Crystal & Symmetry & Case & Method & Remark & Result & observed \\
\hline
LiBO2 & Pmc21 & - & r2SCAN & - & density 2.88 g/cm³; energy above competing phases 73 meV/atom; cohesive energy 5.85 eV/atom & LiBO2 (P21/c): density 2.18 g/cm³ \\
TaVO$_5$(010) slab & P2$_1$/m & 7.4 Å film & r2SCAN & - & surface energy 0.64 J/m² & - \\
K$_2$MnCl$_5$ & P4/mmm & transition: Néel & r²SCAN+U fit to orders & - & Curie-Weiss temperature by the fit to orders -211 K; magnon bandwidth by the fit to orders 27 meV; magnon speed by the fit to orders 20.6 km/s & - \\
PbZrO$_3$ & P4mm & +1.5% biaxial strain in the (100) plane & PBE & - & volume 15.3 Å³ per atom & unstrained PbZrO3 (Pbam): volume 14.27 Å³/atom (100 K, diffraction) \\
NpPdAs & P6$_3$/mmc & - & r2SCAN & - & density 10.99 g/cm³; energy above competing phases -82 meV/atom; cohesive energy 4.90 eV/atom; states at Fermi level 0.14 per eV per atom & - \\
wurtzite InP & - & - & r²SCANh & - & theoretical smallest direct gap 1.444 eV & InP (P63mc): band gap 1.42 eV (nanostructure, 300 K, photoluminescence) \\
2H-PbI2 & P-3m1 & sheet, 1 layer & PBE+D3(BJ) & - & cleavage energy 0.20 J/m² & - \\
BeZnSeTe & R3m & +3% uniaxial strain along [0001] & HSE06@PBE & - & theoretical band gap 2.21 eV & - \\
Li4ScAl3 & Im-3m & - & r2SCAN & - & density 1.91 g/cm³; cohesive energy 2.69 eV/atom; states at Fermi level 0.244 per eV per atom & - \\
Li$_3$Sb$_5$O$_{13}$ & R3 & - & PBEsol & - & volume 13.0 Å³ per atom & - \\
UOTe & P4/nmm & - & HSE06 & - & theoretical band gap 0.00 eV & band gap 0 eV (a metal, no gap) \\
LiNiMnO$_4$ & P$\bar{1}$ & - & r²SCAN+U & - & density 4.46 g/cm³ & - \\
AuTeI & P2$_1$/c & - & r²SCAN+rVV10 & - & formation energy -0.08 eV per atom & - \\
Li8HfO6 & R-3 & +0.8% biaxial strain in the (0001) plane & PBEsol & - & theoretical smallest direct gap 5.562 eV & - \\
In$_2$TeSe & C2/m & isolated sheet, 2 layers & rev-vdW-DF2 & - & cleavage energy 0.39 J/m² & - \\
RbCrCl3 & P63/mmc & - & PBE & - & volume 27.3 Å³ per atom & - \\
Cs2MgI3Br & Immm & - & r²SCAN+rVV10 & - & magnetic moment 0.00 μB per atom & - \\
GaAlAs$_2$ & P3m1 & +2% biaxial strain in the (0001) plane & GFN1-xTB (tight binding) & - & lowest optical phonon at the zone centre (negative if imaginary) 45.93 cm⁻¹ & - \\
Cs$_{12}$Zr$_6$AsF$_{33}$ & P1 & - & r2SCAN & - & volume 20.9 Å³ per atom & - \\
LiMgPb & P$\bar{6}$2m & - & r2SCAN & - & theoretical band gap 0.00 eV & - \\
CaCN$_2$ & R$\bar{3}$m & - & r2SCAN & - & volume 14.6 Å³ per atom & volume 14.54 Å³/atom (diffraction) \\
WTeO$_6$ & R$\bar{3}$ & - & r2SCAN & - & hole mass in the heaviest direction 4.09 mₑ; holes' distance to the next band at their edge 0.00 eV; electrons' least distance to the next band, among the states near their edge 1.25 eV; holes' least distance to the next band, among the states near their edge 0.00 eV; distance from the electrons' edge to the other spin's 0.00 eV; distance from the holes' edge to the other spin's 0.00 eV & - \\
In$_3$GaP$_4$ & P$\bar{4}$m2 & - & MACE-MPA-0+D3(BJ) (machine-learned potential) & without LO-TO splitting & highest zone-center phonon 348 cm⁻¹ & - \\
+2% strained F–Si(CH$_2$)–O–Si–H surface dimer & - & - & VASP (PBE, initial state) & - & Si 2p shift of the right atom 0.42 eV & - \\
La$_2$S & R$\bar{3}$m & - & r2SCAN & - & formation energy -1.46 eV per atom & - \\
Zr$_3$AuH$_2$ & P4$_2$/mmc & - & r2SCAN & - & theoretical band gap 0.00 eV & - \\
TiN & I4/mmm & at 10 GPa & PBEsol & - & theoretical band gap 0.00 eV & TiN (phase not stated) at ambient pressure: band gap 0 eV (metallic, no gap) \\
Mo$_4$S$_3$Te$_5$ & Cm & Se dopant on a S site (site 3 of 3), 1 in 6 & rVV10 & - & substitution energy 0.51 eV & - \\
K$_2$ZnI$_4$ & P2$_1$ & - & r²SCAN+rVV10 & - & density 3.88 g/cm³; energy above competing phases -13 meV/atom; cohesive energy 2.60 eV/atom & - \\
cubic Laves phase HfNi$_2$ & - & Au dopant on a Ni site, 1 in 16 & MACE-MPA-0 (machine-learned potential) & - & substitution energy 0.55 eV & - \\
BaRuPdSb$_2$ & I$\bar{4}$m2 & no spin & r²SCAN+rVV10 & - & volume 24.9 Å³ per atom & - \\
ZrTiTe$_2$ & P$\bar{6}$m2 & element: Te & PBEsol, harmonic & - & lowest optical phonon at Γ (negative if imaginary) by PBEsol 122 cm⁻¹; highest phonon at Γ without the LO shift by PBEsol 250 cm⁻¹; lowest phonon among the waves that double the cell (negative if imaginary) by PBEsol 77 cm⁻¹; most imaginary phonon (negative, or 0 if there is none) by PBEsol 0 cm⁻¹; top of the phonon spectrum by PBEsol 270 cm⁻¹; mean phonon frequency by PBEsol 170 cm⁻¹ & - \\